Computed values

Zr$_5$N$_6$ in C2/m, No. 12 was studied in r2SCAN, quasi-harmonic to first order, at constant pressure, with the electrons' part, if any, where its r2SCAN isobaric heat capacity at 300 K equals 220 J/(mol K). Within DFT (r2SCAN), Gd2W4O15 in P21/c is found to have a C$_v$(50 K) of 101 J/(mol K), a C$_v$(100 K) of 208 J/(mol K), a C$_v$(200 K) of 328 J/(mol K), a C$_v$(298 K) of 391 J/(mol K), a C$_v$(600 K) of 475 J/(mol K) and a C$_v$(1000 K) of 504 J/(mol K). Within DFT (r2SCAN), Sr$_2$Ca$_6$P in Fm-3m, No. 225 is found to have an E_above_hull of 71 meV/atom, a crystal binding energy relative to isolated atoms of 2.47 eV atom⁻¹, a Fermi-level density of states of 0.69 per eV per atom, a band-structure Sommerfeld coefficient γ$_{band}$ of 14.58 mJ/(mol K²) and a mass density of 1.97 g/cc. Within DFT (r2SCAN), ScAgGe$_2$ in P4/mmm, No. 123 is found to have an E_above_hull of 142 meV/atom, a crystal binding energy relative to isolated atoms of 3.97 eV atom⁻¹, a Fermi-level density of states of 0.43 per eV per atom, a band-structure Sommerfeld coefficient γ$_{band}$ of 4.04 mJ/(mol K²) and a mass density of 6.94 g/cc. Within r2SCAN+rVV10, a-Al$_{0.39}$Si$_{0.31}$Hf$_{0.21}$Zr$_{0.09}$O$_{0.829}$N$_{0.651}$ (remark: a learned potential made the glass) is found to have a vibrational entropy at 300 K of 1.77 k_B per atom and a zero-point energy of 89.9 meV/atom. YbAgGe in P-62m was studied in DFT (r2SCAN), where its E_above_hull equals 0.0 meV/atom, its crystal binding energy relative to isolated atoms equals 3.49 eV atom⁻¹, its Fermi-level density of states equals 1.73 per eV per atom, its band-structure Sommerfeld coefficient γ$_{band}$ equals 12.21 mJ/(mol K²), its mass density equals 9.49 g/cc and its energy of formation including the spin-orbit interaction equals -0.590 eV atom⁻¹. In experiments on YbAgGe (P-62m), the Sommerfeld coefficient is 150 mJ/(mol K²) (ZrNiAl type, high-temperature linear coefficient, above magnetic order) and the density is 9.801 g/cm³ (ZrNiAl type, 298 K, from lattice constants). La$_2$Si in C2/m, No. 12 was studied in DFT (r2SCAN), where its E_above_hull equals 35 meV/atom, its crystal binding energy relative to isolated atoms equals 4.74 eV atom⁻¹, its Fermi-level density of states equals 0.33 per eV per atom, its band-structure Sommerfeld coefficient γ$_{band}$ equals 2.31 mJ/(mol K²) and its mass density equals 5.56 g/cc. ThCr2Si2-type BaPd$_2$As$_2$ in I4/mmm, No. 139 was studied in PBEsol+DMFT, where its Sommerfeld coefficient γ equals 4.855 mJ/(mol K²). In experiments on BaPd2As2 (I4/mmm), the Sommerfeld coefficient is 6.1 mJ/(mol K²) (by heat capacity, on single crystals).